Calculated properties

tetragonal Ta2V (I4/mmm, tetragonal) by DFT-PBEsol → lowest optical phonon at the zone centre (negative if imaginary) 137.3 cm⁻¹, mean linear thermal expansion coefficient at 300 K 7.242 10⁻⁶/K, mean Grüneisen parameter at 300 K 1.721, heat capacity at constant pressure at 300 K 75.54 J/(mol K), entropy at 298.15 K 112.38 J/(mol K)
B20 CoSi (P213, cubic) by PET-OMAD-S (machine-learned potential) → lowest optical phonon at the zone centre (negative if imaginary) 186.3 cm⁻¹, mean linear thermal expansion coefficient at 300 K 8.796 10⁻⁶/K, mean Grüneisen parameter at 300 K 1.790, heat capacity at constant pressure at 300 K 43.00 J/(mol K), entropy at 298.15 K 41.18 J/(mol K) [experiment: linear thermal expansion coefficient = 11.1 10⁻⁶/K (293 to 1073 K), heat capacity = 43.6 J/(mol K) (298 K), standard entropy = 42.7 J/(mol K) (298 K)]
monoclinic Cu2GaInO4 (C2/m, monoclinic) by PET-OMAD-S (machine-learned potential) → lowest optical phonon at the zone centre (negative if imaginary) 77.76 cm⁻¹, mean linear thermal expansion coefficient at 300 K 8.783 10⁻⁶/K, mean Grüneisen parameter at 300 K 1.327, heat capacity at constant pressure at 300 K 161.28 J/(mol K), entropy at 298.15 K 188.48 J/(mol K)
hexagonal PbSe (P63/mmc, hexagonal) by PET-OMAD-S (machine-learned potential) → lowest optical phonon at the zone centre (negative if imaginary) 34.42 cm⁻¹, mean linear thermal expansion coefficient at 300 K 22.71 10⁻⁶/K, thermal expansion coefficient across the c axis at 300 K 22.98 10⁻⁶/K, thermal expansion coefficient along the c axis at 300 K 22.16 10⁻⁶/K, mean Grüneisen parameter at 300 K 2.150, heat capacity at constant pressure at 300 K 51.40 J/(mol K) [experiment: PbSe (Fm-3m): linear thermal expansion coefficient = 19.4 10⁻⁶/K (298 K), linear thermal expansion coefficient = 19.5 10⁻⁶/K (298 K), linear thermal expansion coefficient = 19.4 10⁻⁶/K (295 K), Grüneisen parameter = 2 (powder, 298 K, thermodynamic), heat capacity = 50.2 J/(mol K)]
orthorhombic InN2Sc (Cmmm, orthorhombic) by DFT-PBEsol → lowest optical phonon at the zone centre (negative if imaginary) 107.9 cm⁻¹, mean linear thermal expansion coefficient at 300 K 9.456 10⁻⁶/K, mean Grüneisen parameter at 300 K 1.952, heat capacity at constant pressure at 300 K 82.40 J/(mol K), entropy at 298.15 K 82.20 J/(mol K)
orthorhombic Ag2O3 (Fdd2, orthorhombic) by DFT-PBEsol → lowest optical phonon at the zone centre (negative if imaginary) 104.5 cm⁻¹, mean linear thermal expansion coefficient at 300 K 6.640 10⁻⁶/K, mean Grüneisen parameter at 300 K 0.599, heat capacity at constant pressure at 300 K 98.15 J/(mol K), entropy at 298.15 K 105.55 J/(mol K)
orthorhombic Al4As4GaSb (Imm2, orthorhombic) by DFT-PBEsol → lowest optical phonon at the zone centre (negative if imaginary) 54.18 cm⁻¹, mean linear thermal expansion coefficient at 300 K 3.632 10⁻⁶/K, mean Grüneisen parameter at 300 K 0.471, heat capacity at constant pressure at 300 K 225.0 J/(mol K), entropy at 298.15 K 307.9 J/(mol K)
tetragonal CuMo (P4/mmm, tetragonal) by DFT-PBEsol → lowest optical phonon at the zone centre (negative if imaginary) 166.6 cm⁻¹, mean linear thermal expansion coefficient at 300 K 8.913 10⁻⁶/K, mean Grüneisen parameter at 300 K 1.988, heat capacity at constant pressure at 300 K 48.54 J/(mol K), entropy at 298.15 K 62.44 J/(mol K)
VPtGa (F-43m) by PET-OMAD-S (machine-learned potential) → lowest optical phonon at the zone centre (negative if imaginary) 212.6 cm⁻¹, mean linear thermal expansion coefficient at 300 K 8.261 10⁻⁶/K, mean Grüneisen parameter at 300 K 1.793, heat capacity at constant pressure at 300 K 70.41 J/(mol K), entropy at 298.15 K 93.24 J/(mol K)
monoclinic BaSb (C2/m, monoclinic) by DFT-PBEsol → lowest optical phonon at the zone centre (negative if imaginary) 53.50 cm⁻¹, mean linear thermal expansion coefficient at 300 K 17.22 10⁻⁶/K, mean Grüneisen parameter at 300 K 1.503, heat capacity at constant pressure at 300 K 50.70 J/(mol K), entropy at 298.15 K 100.24 J/(mol K)
tetragonal AlBGa2N4 (P-42m, tetragonal) by DFT-r2SCAN → lowest optical phonon at the zone centre (negative if imaginary) 217.2 cm⁻¹, mean linear thermal expansion coefficient at 300 K 3.523 10⁻⁶/K, mean Grüneisen parameter at 300 K 0.935, heat capacity at constant pressure at 300 K 122.40 J/(mol K), entropy at 298.15 K 91.84 J/(mol K)
trigonal As2CaO6 (P-31m, trigonal) by DFT-PBEsol → lowest optical phonon at the zone centre (negative if imaginary) 188.7 cm⁻¹, mean linear thermal expansion coefficient at 300 K 6.804 10⁻⁶/K, mean Grüneisen parameter at 300 K 0.928, heat capacity at constant pressure at 300 K 159.48 J/(mol K), entropy at 298.15 K 142.83 J/(mol K)
tetragonal BCuHg2S4 (I-4, tetragonal) by PET-OMAD-S (machine-learned potential) → lowest optical phonon at the zone centre (negative if imaginary) 38.62 cm⁻¹, mean linear thermal expansion coefficient at 300 K 7.419 10⁻⁶/K, mean Grüneisen parameter at 300 K 0.922, heat capacity at constant pressure at 300 K 174.32 J/(mol K), entropy at 298.15 K 257.68 J/(mol K)
Ti2N2O (I4/mmm) by PET-OMAD-S (machine-learned potential) → lowest optical phonon at the zone centre (negative if imaginary) 192.7 cm⁻¹, mean linear thermal expansion coefficient at 300 K 1.053 10⁻⁶/K, mean Grüneisen parameter at 300 K 0.256, heat capacity at constant pressure at 300 K 89.15 J/(mol K), entropy at 298.15 K 81.25 J/(mol K)
tetragonal Al2CO (I-42d, tetragonal) by DFT-r2SCAN → lowest optical phonon at the zone centre (negative if imaginary) 280.5 cm⁻¹, mean linear thermal expansion coefficient at 300 K 4.970 10⁻⁶/K, mean Grüneisen parameter at 300 K 1.023, heat capacity at constant pressure at 300 K 65.88 J/(mol K), entropy at 298.15 K 49.24 J/(mol K)
SiO2 (C2221), at 4 GPa by DFT-PBEsol → lowest optical phonon at the zone centre (negative if imaginary) 55.23 cm⁻¹, mean linear thermal expansion coefficient at 300 K 11.82 10⁻⁶/K, mean Grüneisen parameter at 300 K 0.677, heat capacity at constant pressure at 300 K 44.82 J/(mol K), entropy at 298.15 K 44.76 J/(mol K) [experiment: SiO2 (amorphous, fused silica) at ambient pressure: linear thermal expansion coefficient = 0.51 10⁻⁶/K (273 to 373 K); SiO2 (cristobalite) at ambient pressure: heat capacity = 10.56 cal/(mol K) (300 K); SiO2 (α-quartz, P3121) at ambient pressure: Grüneisen parameter = 0.668 (293 K, from measured expansion, bulk modulus and heat capacity), standard entropy = 41.5 J/(mol K) (298.15 K)]